First-principles data

Within r2SCAN+rVV10 shifted to the HSE06 gap, monoclinic CmAtBr2 in C2/m is found to have a static index of refraction (electronic only) of 1.96, an electronic part of the relative permittivity (ε_el) of 3.86, a refractive index n (λ = 589 nm) of 2.02, a birefringence Δn at long wavelengths of 0.092, a Δn(589 nm) of 0.109 and a ν_d of 23.
Within DFT (r2SCAN), monoclinic scandium zirconium cobalt silicide ScZrCo2Si2 in P21/m is found to have a heat of formation of -0.81 eV per atom.
Within hybrid DFT (HSE06), monoclinic barium vanadium fluoride BaV2F8 in C2/m is found to have a calculated bandgap of 3.59 eV.
Within DFT (r2SCAN), cubic intermetallic Ru2WGa in Fm-3m is found to have a reflectivity for light of wavelength 450 nm of 59 %, a reflectivity for light of wavelength 550 nm of 55 %, a reflectivity for light of wavelength 633 nm of 52 % and a reflectivity for light of wavelength 650 nm of 51 %.
Within r2SCAN+U, triclinic K2MnSi3O8 in P1 is found to have a local magnetic moment on Mn of 4.05 Bohr magnetons.
As measured, NaAlO2 (Pna21) has a formation enthalpy of -1133 kJ/mol (298 K). alpha-NaAlO2 in R-3m was studied in RPA@r2SCAN, where its heat of formation equals -2.88 eV per atom.
Ba4YCuW2O12 in P4/mmm was studied in DFT (r2SCAN), where its principal EFG component V_zz at the Ba site equals -1.51 ×10²¹ V/m², its electric field gradient asymmetry η at the barium nucleus equals 0.03, its Ba NQCC (absolute value) equals 8.60 MHz, its highest zero-field quadrupole resonance frequency of the Ba nuclei equals 4.30 MHz, its principal EFG component V_zz at the Y site equals 0.98 ×10²¹ V/m² and its electric field gradient asymmetry η at the yttrium nucleus equals 0.00.
hexagonal intermetallic Ru3Rh in P63/mmc was studied in DFT (r2SCAN), where its elastic modulus c11 equals 576 GPa, its elastic modulus c12 equals 201 GPa, its elastic modulus c13 equals 185 GPa, its elastic modulus c33 equals 659 GPa and its elastic modulus c44 equals 153 GPa.
Within r2SCAN with independent particles and HSE06's gap, at 2000 nm, monoclinic titanium tin oxide Ti2SnO6 in C2/c (gap: HSE06, wavelength: 2000, thickness: 500) is found to have a n at 2000 nm (for ħω < direct E_g) of 2.21 and an optical birefringence at λ = 2000 nm (provided ħω is below the direct bandgap) of 0.072.
Within PBE0, BeTe in F-43m is found to have a heat of formation of -0.51 eV per atom.
Within DFT (r2SCAN), tetragonal intermetallic FeNiPt2 in P4/mmm is found to have a d_NN(Ni–Pt) of 2.64 Å and a d_NN(Fe–Pt) of 2.67 Å.
rhombohedral CsOsF6 (caesium hexafluoroosmate(V)) in R-3m was studied in DFT (r2SCAN), where its mean Bader basin volume V_Bader of Cs equals 35.4 Å^3, its mean Bader basin volume V_Bader of Os equals 10.5 Å^3 and its mean Bader basin volume V_Bader of F equals 17.0 Å^3.
orthorhombic intermetallic Sr2Zn3 in Cmcm was studied in DFT (r2SCAN), where its L* equals 87, its colour parameter a* equals -2, its CIE 1976 b* coordinate equals 6 and its C* (CIELAB color) equals 6.
C38-type manganese aluminum germanide (j: 0.38, double counting: fixed, bands: r2scan, kelvin: 600) was studied in r2SCAN+DMFT at 600 K with J = 0.38 eV and a fixed double counting, where its magnetic-ion contribution to the states at the poorer edge of the DMFT gap (0 if there is no gap or a wide band sets it) equals 0.00 %.
Within DFT (r2SCAN), hexagonal uranium cobalt boride U3Co7B2 in P63/mmc (remark: metallic, and in good metals electrons carry most of the heat) is found to have a bulk modulus divided by modulus of rigidity of 1.99, a longitudinal speed of sound of 4.97 km/s, a shear wave velocity of 2.73 km/s, a Debye sound velocity v_D of 3.04 km/s, a T_Debye of 393 K and a κ_ph,min of 1.1 W/m·K.
Within DFT (r2SCAN), cubic intermetallic VFe4Ir in F-43m is found to have a local magnetic moment on V of -2.07 Bohr magnetons, a local magnetic moment on Fe of 2.68 Bohr magnetons and a local magnetic moment on Ir of 0.60 Bohr magnetons.
Ti2AsF in P21/m was studied in r2SCAN+rVV10, where its heat of formation equals -1.82 eV per atom.
Within hybrid DFT (HSE06), trigonal sodium strontium vanadium fluoride NaSrVF6 in P312 is found to have a largest unsigned sphere-projected magnetic moment among vanadium sites of 1.55 Bohr magnetons.
cubic titanium iron rhodium germanide TiFeRhGe in F-43m was studied in DFT (r2SCAN), where its titanium 3d density of states at the Fermi energy per eV per titanium atom equals 0.29, its iron 3d density of states at the Fermi energy per eV per iron atom equals 0.43, its rhodium 4d density of states at the Fermi energy per eV per rhodium atom equals 0.24, its germanium 4s density of states at the Fermi energy per eV per germanium atom equals 0.014 and its germanium 4p density of states at the Fermi energy per eV per germanium atom equals 0.14.
Within r2SCAN+rVV10, Cs2NaInCl6 in Fm-3m is found to have an energy above the hull (EAH) of 0.0 meV atom⁻¹, a cohesive energy of 3.37 eV per atom and a mass per unit volume of 3.57 g/cc.
CsTcH2F8 in P-1 was studied in DFT (r2SCAN), where its principal EFG component V_zz at the Cs site equals -3.82 ×10²¹ V/m², its electric field gradient asymmetry η at the cesium nucleus equals 0.91, its Cs NQCC (absolute value) equals 0.317 MHz, its highest zero-field quadrupole resonance frequency of the Cs nuclei equals 0.062 MHz, its principal EFG component V_zz at the Tc site equals -11.8 ×10²¹ V/m² and its electric field gradient asymmetry η at the technetium nucleus equals 0.06.
Within r2SCAN+rVV10, a film of GdFeO3-type SrRuO3(010) on monoclinic InGa3N4(010) [wurtzite (11-20)] (remark: this method failed a lab check: work of separation) is found to have a work of separation of 3.06 J/m^2.
Within DFT (r2SCAN), monoclinic In2P2O7 in P21/c is found to have a dimensionless Fröhlich coupling strength for electrons of 6.11, a dimensionless Fröhlich hole–phonon coupling constant of 15.1 and a mean energy of the longitudinal polar phonons of 32 meV.
monoclinic CaLaMnTiO6 in Pc was studied in r2SCAN+U, where its effective hole mass parallel to b equals 0.64 m_0 and its m*_h,a equals 0.70 m_0.
monoclinic intermetallic Ta10CoCu in C2/m was studied in hybrid DFT (HSE06), where its net magnetization equals 0.08 μB/atom.
Experimentally, SrWO4 (I41/a) has a formation enthalpy of -1639 kJ/mol, or -2.832 eV/atom (298 K, Barin's thermochemical tables). tetragonal SrWO4 (strontium tungsten oxide) in P4/nbm was studied in DFT (r2SCAN), where its heat of formation equals -2.84 eV per atom.
Ag2Pd14Te9 in I4/m was studied in DFT-PBEsol, where its calculated bandgap equals 0.00 eV.
Interstitial Li in Cu2O3 in Fdd2 (in equilibrium with the phases into which the crystal would decompose) was studied in r2SCAN with HSE06 band edges (remark: further charges may be stable), where its formation energy with the Fermi level at midgap equals 0.36 eV.
When KBO2 (R-3c) is measured, a = 12.76, c = 7.34 Å (diffraction). rhombohedral KBO2 (potassium metaborate) in R-3c was studied in RPBE, where its unit-cell parameter a equals 13.087 Å and its lattice parameter c equals 7.936 Å.
Within DFT (r2SCAN), monoclinic intermetallic La4NiIn in P21/m is found to have a calculated bandgap of 0.00 eV.
A vacant In site complexed with antisite Zn on the Ga sublattice in monoclinic InGaZnO4 (indium gallium zinc oxide) in P2/m (chemically ordered alloy) was studied in hybrid DFT (HSE06) (remark: Zn_Ga–v_In(0) can rearrange into a lower defect; the host may rearrange around Zn_Ga–v_In(0); the host may rearrange around Zn_Ga–v_In(-1); Zn_Ga–v_In can rearrange into a lower defect), where its charge-state transition level (-/0) referenced to the VBM equals 1.00 eV and its charge-state transition level (-/0) under the CBM equals 1.98 eV.
Within DFT-PBEsol, GdCu2 in Imma (+3% biaxial strain in the (001) plane) is found to have an atomic volume of 17.8 Å3/atom.